With HSEsol, we obtain for Al3Ca4CoO10 (C2, no. 5) a net magnetic moment of 0.11 μB/atom. With r²SCAN, we obtain for AsMgPSi (I212121, no. 24) an elastic constant (C44) of 51.3 GPa, an elastic constant (C55) of 52.0 GPa and an elastic constant (C66) of 40.0 GPa. Calculations on HfIn3Nb2Ti6 (Cmmm, no. 65) (+1.2% biaxial strain in the (001) plane) with r2SCAN+rVV10+SOC yield a volume of 18.6 Å³/atom. With r²SCAN, we obtain for AuPdZn4 (C2/m, no. 12) a plasma frequency of 8.06 eV, a rms Fermi velocity of 11.8 ×10⁵ m/s, a resistivity times mean free path of 9.11 ×10⁻¹⁶ Ω m², a lowest plasma frequency of 7.69 eV, a highest plasma frequency of 8.31 eV and a resistivity times mean free path along best axis of 8.51 ×10⁻¹⁶ Ω m². Calculations on Br7Ge2Na2Rb (Imm2, no. 44) with r2SCAN+rVV10 yield a volume of 30.1 Å³/atom. Calculations on holes in Ba5ZrN4F2 (Amm2) with r2SCAN + spin-orbit coupling (remark: The undoped crystal's own electrons and holes change the coefficient by 10 μV/K or more up to 10¹⁸ per cm³ at 900 K, and the second set's often at heavier doping and lower temperature too. Those values hang on the gap, and on giving electrons and holes the same relaxation time. r2SCAN usually makes a gap too narrow. HSE06 gives these bands a gap of 1.81 eV) yield a Seebeck coefficient at 600 K (doping 1e+18 per cm³) of 690 μV/K, a Seebeck coefficient at 600 K (doping 1e+19 per cm³) of 491 μV/K, a Seebeck coefficient at 600 K (doping 1e+20 per cm³) of 297 μV/K and a Seebeck coefficient at 600 K (doping 1e+21 per cm³) of 127 μV/K. Calculations on H in an interstitial position in AuFO (R-3, no. 148) (in equilibrium with the phases into which the crystal would decompose) with r2SCAN with HSE06 band edges yield a formation energy with Fermi level at valence band top (charge +1) of -0.74 eV, a formation energy with Fermi level at valence band top (charge 0) of 1.00 eV and a formation energy with Fermi level at valence band top (charge -1) of 4.47 eV. Calculations on thallium(0001) in contact with calcite-type calcium carbonate (10−14) with r2SCAN+rVV10 with HSE06 band edges yield an electron barrier of 3.14 eV. Calculations on K replacing Ba in BaCaGa4O8 (Imm2, no. 44) (in the growth that favours it most) with r2SCAN with HSE06 band edges (remark: further charges may be stable) yield a formation energy with Fermi level in mid gap of 0.32 eV. With r²SCAN, we obtain for neutral Mg on the Al site in AlB2Ir5Mg2 (P4/mbm, no. 127) (40-atom cell, from the pure elements) a formation energy of 1.72 eV. With r2SCAN+U, we obtain for F6FeLi (P42nm, no. 102) a nearest neighbours (Fe–F) of 1.75 Å and a nearest neighbours (Li–F) of 1.97 Å. With r²SCAN, we obtain for Al2NiY (Cmmm, no. 65) an interband ε2 (3 eV) of 8.7 and an interband ε2 (5 eV) of 8.4. Calculations on zircon-type LuPO4 (I41/amd) with r²SCAN yield a static dielectric constant of 8.7. With LDA, we obtain for 1T-NbS2 a density of states within about 0.2 eV of the Fermi level of 0.520 states/eV per atom, a mean Fermi velocity of 5.066 10⁵ m/s and an energy relative to the P63/mmc structure of 26.28 meV/atom. With r2SCAN+rVV10, we obtain for Bi2IrSe5 (P-1, no. 2) a theoretical least direct gap of 0.79 eV. Calculations on Na2ZnGe2S6 (Cc) with r²SCAN yield a volume of 23.3 Å³/atom. In the lab, Na2ZnGe2S6 (Cc) shows a volume of 22.68 Å³/atom (293 K, diffraction). Calculations on Ca3RhIn3Ge2 (P-62m) with r²SCAN yield an elastic constant (C11) of 108 GPa, an elastic constant (C12) of 42.3 GPa, an elastic constant (C13) of 44.3 GPa, an elastic constant (C33) of 108 GPa and an elastic constant (C44) of 51.7 GPa. With r²SCAN, we obtain for Al4CuInS8 (R3m, no. 160) a refractive indices for light polarised (across c) of 2.514 and a refractive indices for light polarised (along c) of 2.535. With r²SCAN, we obtain for AlK5O22W6 (C2, no. 5) a mean Bader charge (K) of 0.89 e, a mean Bader charge (Al) of 2.58 e, a mean Bader charge (W) of 3.04 e and a mean Bader charge (O) of -1.15 e. Calculations on orthorhombic yttrium orthoaluminate (110)/rhombohedral indium fluoride (0001) with r2SCAN+rVV10 yield a work of separation of 1.16 J/m², a shortest distance across of 2.07 Å and an interface dipole of -1.27 eV. With the study of doping limits (r2SCAN, against HSE06's band edges), we obtain for BaHfN2 (P4/nmm) a p-type doping limit above the valence-band top of 0.33 eV, a n-type doping limit below the conduction-band bottom of -0.84 eV and a higher doping limit of 0.33 eV. With PBEsol, we obtain for BrS2Sb2ScSe2 (C2/m, no. 12) a hole mass (harmonic mean over directions) of 0.436 m_e, a shear modulus (Hill average) of 20.58 GPa, a Young's modulus (Hill average) of 51.14 GPa, a highest zone-centre vibration of the computed cell of 285.7 cm⁻¹, an energy of mixing from ScSb2S4Br and ScSb2Se4Br in the C2/m structure of -12.81 meV/atom and a Poisson's ratio (Hill average) of 0.242. Calculations on TiSi on InGaP2(001) with r²SCAN yield an interface energy of 0.34 J/m². With r²SCAN, we obtain for an Ag2Al3Y3(100) slab (Cmcm, no. 63) (Ag2Al3Y3 termination above Ag2Al3Y3) a work function of 3.80 eV. With r2SCAN+rVV10, we obtain for Cd4P3Rb (P4/mmm, no. 123) a bulk modulus of 35 GPa. With HSE06 + spin-orbit coupling, we obtain for electrons in N3TaZn2 (Cmc21, no. 36) a Seebeck coefficient at 900 K (doping 1e+18 per cm³) of -649 μV/K, a Seebeck coefficient at 900 K (doping 1e+19 per cm³) of -452 μV/K, a Seebeck coefficient at 900 K (doping 1e+20 per cm³) of -263 μV/K and a Seebeck coefficient at 900 K (doping 1e+21 per cm³) of -125 μV/K. With r²SCAN, we obtain for V4CN (P21/c) an interband ε2 (3 eV) of 21 and an interband ε2 (5 eV) of 8.5. Calculations on MgO4Ti2 (P1, no. 1) with r2SCAN+U yield an elastic constant (C24) of 8.6 GPa, an elastic constant (C25) of 2.4 GPa, an elastic constant (C26) of -0.8 GPa, an elastic constant (C34) of 1.4 GPa, an elastic constant (C35) of -3.4 GPa and an elastic constant (C36) of 5.6 GPa. With r²SCAN, we obtain for B4CrLu (Pbam, no. 55) a states at the Fermi level per eV per atom of its element (Lu 5d) of 0.063, a states at the Fermi level per eV per atom of its element (Lu 4f) of 0.001, a states at the Fermi level per eV per atom of its element (Cr 3d) of 0.089 and a states at the Fermi level per eV per atom of its element (B 2p) of 0.010. With PBEsol, we obtain for Al5As4In2P3 (R3m, no. 160) (-1.5% uniaxial strain along [0001]) a volume of 23.0 Å³/atom. Calculations on a BaO12Sr3Ti4(110) slab (I4mm, no. 107) (a half-occupied layer of O termination above BaSrTi2O2, from the bulk band edges) with HSE06 yield a surface ionization energy of 6.84 eV. Calculations on CdTe (P42/mnm) with r2SCAN+rVV10 shifted to the HSE06 gap yield a refractive index at long wavelengths of 2.60, an electronic permittivity of 6.78, a refractive index at 589 nm of 2.92, a birefringence at long wavelengths of 0.026, a birefringence at 589 nm of 0.038 and an onset of direct absorption at 1 per μm of 1.73 eV. In experiments on CdTe (phase not stated), the refractive index is 2.6496 (at 10000 nm, 80 K) and the electronic permittivity is 7.2 (80 K).